DFT results

We ran PET-MAD-S 1.6 (machine-learned potential) on La₈Pd₂Ag (C2/m) and found that its bulk modulus is 30 GPa.
When CaAu₂Al₃ (C2/m) is calculated with DFT-r2SCAN, the calculated band gap with spin-orbit coupling is 0.00 eV.
When YC2 (C2/m) is calculated with DFT-r2SCAN, the vibrational free energy (50 K) is 87 meV/atom, the vibrational free energy (100 K) is 86 meV/atom, the vibrational free energy (200 K) is 78 meV/atom, the vibrational free energy (298 K) is 63 meV/atom, the vibrational free energy (600 K) is -16 meV/atom and the vibrational free energy (1000 K) is -173 meV/atom.
When Be3Zn3S5Se (P3m1) (-1% biaxial strain in the (0001) plane) is calculated with DFT-PBEsol (remark: without LO-TO splitting), the top optical phonon is 625 cm-1.
When NaCeAu₂P₂ (P3̄m1) is calculated with DFT-r2SCAN, the nearest neighbours (Au–P) is 2.48 Å, the nearest neighbours (Ce–P) is 3.08 Å and the nearest neighbours (Na–Au) is 3.13 Å.
We ran DFT-r2SCAN on V₂FeSi (Ama2) and found that its shear modulus is 120 GPa, its Young's modulus is 293 GPa, its Poisson ratio is 0.22, its density is 6.40 g/cm³, its hydrostatic bulk modulus is 176 GPa and its universal anisotropy index is 0.11.
When Cmc21 Si2N2O(100) on P63mc InN(10-10) is calculated with r2SCAN+rVV10, the shortest distance across is 1.70 Å.
When Ni₂AuGe₄ (R3̄m) is calculated with DFT-r2SCAN, the mean Bader charge (Ni) is -0.27 e, the mean Bader charge (Au) is -0.50 e and the mean Bader charge (Ge) is 0.26 e.
We ran DFT-r2SCAN on Ca₂Pt₃Sn₅ (Pnma) and found that its nearest neighbours (Pt–Sn) is 2.65 Å, its nearest neighbours (Ca–Pt) is 2.93 Å and its nearest neighbours (Ca–Sn) is 3.17 Å.
We ran DFT-r2SCAN on Hf₅C₄O (R3̄m) and found that its lattice constant a is 3.282 Å, its lattice constant c is 39.93 Å, its density is 12.79 g/cm³, its mean distance to the nearest neighbour is 2.271 Å, its shortest distance from Hf to its first shell of neighbours is 2.214 Å and its longest distance from Hf to its first shell of neighbours is 2.383 Å.
We ran DFT-r2SCAN on BaCuGe (P6̄m2) and found that its colour CIELAB (L*) is 83, its colour CIELAB (a*) is -10, its colour CIELAB (b*) is 33 and its colour CIELAB (C*) is 35.
We ran DFT-r2SCAN on Zr3TaZn8 (R3m) and found that its field gradient Vzz (Ta) is 8.18 ×10²¹ V/m², its field gradient's asymmetry (Ta) is 0.00, its quadrupole coupling size (Ta) is 627 MHz and its highest NQR line (Ta) is 134 MHz.
When CoMn₅O₁₂ (C2/m) (calculated at 600 K) is calculated with r2SCAN+U+rVV10, the median speed (heat carriers along the worst direction) is 1.8 km/s and the median lifetime (heat carriers along the worst direction) is 14 ps.
When cubic Mg₃N₂ is calculated with evGW0, the calculated band gap is 3.4 eV. Experiment gives it a band gap of 2.8 eV (anti-bixbyite).
When PtGa₃(NO₂)₄(NO₃)₁₆ (C2) is calculated with r2SCAN+rVV10 (remark: the magnetic order is undecided), the largest atomic moment is 1.60 μB, the magnetisation is 0.04 T and the lead of parallel spins over the best other order is 0.0 meV per magnetic atom.
We ran DFT-r2SCAN on ScTi₃Sn₂N₂ (P3m1) and found that its volume is 15 Å³/atom.
We ran DFT-r2SCAN on La2Au4ZnSn (P-3m1) and found that its shear modulus is 19.2 GPa, its Young's modulus is 53.5 GPa, its Poisson ratio is 0.40, its density is 11.2 g/cm³, its hydrostatic bulk modulus is 86.2 GPa and its universal anisotropy index is 0.26.
When amorphous Ge18Ga14Se68 is calculated with r2SCAN with HSE06's shift (remark: a learned potential made the glass), the refractive index at 1550 nm is 2.483.
When PbSnGe₂Te₄ (Cm) is calculated with DFT-HSE06, the calculated least direct gap is 0.79 eV and the density is 6.62 g/cm³.
We ran AM05 on HgS (R3m) and found that its volume is 26 Å³/atom. When HgS (F-43m) is measured, the volume is 25.05 Å³/atom (diffraction).
When CdTe (100) (F4̄3m) with a SiO₂ (100) (P4₁2₁2) overlayer is calculated with r2SCAN+rVV10, the shortest distance across is 2.14 Å.
When CrPt (P4/mmm) is calculated with DFT-PBEsol, the lattice constant a is 2.655 Å, the lattice constant c is 3.818 Å, the density is 15.24 g/cm³, the mean distance to the nearest neighbour is 2.655 Å, the shortest distance from Pt to its first shell of neighbours is 2.655 Å and the longest distance from Pt to its first shell of neighbours is 2.678 Å.
When LiAlGe (F-43m) is calculated with DFT-r2SCAN, the isochoric specific heat at 298 K is 0.612 J/(g K).
We ran DFT-r2SCAN on LaPt₂AuSi (P4/nmm) and found that its elastic constant (C11) is 178 GPa, its elastic constant (C12) is 97.9 GPa, its elastic constant (C13) is 127 GPa, its elastic constant (C33) is 205 GPa, its elastic constant (C44) is 50.4 GPa and its elastic constant (C66) is 4.6 GPa.